monoclinic magnesium bromide chloride (space group #12); r²SCAN+rVV10; E_form: -1.97 eV per atom
monoclinic Ag2 Se2 Te1 (space group #12); r²SCAN+rVV10; E_form: 0.00 eV per atom
rhombohedral Al1 O24 P6 Ta3 (space group #146); r2SCAN; E_form: -2.74 eV per atom
monoclinic Al2 As6 Ga2 In3 Sb1 (space group #8); HSE06; E_form: -0.41 eV per atom
tetragonal MgCd₃Te₄ (magnesium cadmium telluride) (space group #121); PBEsol; E_form: -0.49 eV per atom
hexagonal Ba₆AlBiSb (barium aluminum bismuth antimonide) (space group #174); r2SCAN; E_form: -0.73 eV per atom
orthorhombic intermetallic Ti₄Ru₃Cu (space group #47); optB88-vdW (remark: doubtful: it includes the strain energy of another functional's geometry); E_form: -0.57 eV per atom
trigonal Hf1 Pt1 S3 Te1 (space group #156); r²SCAN+rVV10; E_form: -1.12 eV per atom
Zr4IrGa (space group I422); r2SCAN; E_form: -0.59 eV per atom
monoclinic Ba1 Hf1 S6 Sb1 Sc1 (space group #7); HSEsol; E_form: -1.60 eV per atom
monoclinic tricalcium magnesium disilicate (space group #14); r2SCAN; E_form: -3.25 eV per atom; vs observed: formation enthalpy -4567.7 kJ/mol (merwinite, 298 K)
Heusler Co₂TiSn; r²SCAN, corrected for spin-orbit coupling; E_form: -0.37 eV per atom; vs observed: formation enthalpy -154 kJ/mol (powder, 298 K, high-temperature direct synthesis calorimetry)
monoclinic NaUBr₄ (sodium uranium bromide) (space group #12); r²SCAN+rVV10; E_form: -1.71 eV per atom
Y4Hf3ZrBi4 (space group C2/m); MS-PBEl (remark: doubtful: it includes the strain energy of another functional's geometry); E_form: -0.58 eV per atom
rock salt europium telluride (space group #225); PBE; E_form: -1.69 eV per atom; vs observed: formation enthalpy -389.9 kJ/mol, or -2.021 eV/atom
tetragonal intermetallic YAu₂Ga₂ (space group #139); PET-MAD-S 1.6 (machine-learned potential); E_form: -0.64 eV per atom
trigonal Ge1 S3 Sn1 (space group #162); r²SCAN+rVV10; E_form: -0.41 eV per atom
KMoO2(AsO4) (space group Pnma); r2SCAN; E_form: -1.88 eV per atom
orthorhombic La₂PtC (lanthanum platinum carbide) (space group #63); r2SCAN; E_form: -0.61 eV per atom
orthorhombic AcVO₄ (actinium vanadium oxide) (space group #63), no spin; r2SCAN; E_form: -3.29 eV per atom
hexagonal intermetallic CaPt₃In₂ (space group #191); r2SCAN; E_form: -0.72 eV per atom
NdPd3H4 (space group Pm-3n); r²SCAN+rVV10; E_form: -0.40 eV per atom
monoclinic intermetallic Ir₃CuAl₄ (space group #10); HSE06 (remark: doubtful: it includes the strain energy of another functional's geometry); E_form: -0.84 eV per atom
Mg2Hg2SSe3 (space group P3m1); MACE-MPA-0 (machine-learned potential); E_form: -0.73 eV per atom